Ionization potential
- Pr: 5.47 eV
- Nd: 5.53 eV